{"formula": "X2-Y2SiO5", "sg": "C2/c", "xc": "PBE0", "calculated band gap [eV]": 7.2, "observed": "optical gap 6.69 eV (8 K)"}
{"formula": "aluminum monosulfide", "sg": "No. 58", "xc": "HSE06", "calculated band gap [eV]": 2.6}
{"formula": "Cu2ZrSb2O4Se2", "sg": "No. 139", "xc": "HSE06", "calculated band gap [eV]": 0.5}
{"formula": "VMnFeGa", "sg": "No. 216", "case": "+3.6% strain applied along the [111] axis", "xc": "MS-B86bl", "remark": "doubtful", "calculated band gap [eV]": 0.0}
{"formula": "Rb2PbBr2I2", "sg": "I4/mmm", "xc": "HSE06", "calculated band gap [eV]": 2.8}
{"formula": "Na2SrSbF", "sg": "P4/mmm", "xc": "r2SCANh", "calculated band gap [eV]": 1.8}
{"formula": "CaFe2PN", "sg": "No. 63", "xc": "HSE06", "calculated band gap [eV]": 0.0}
{"formula": "Li4MnSi2S7", "sg": "Cc", "xc": "HSE06", "calculated band gap [eV]": 4.2}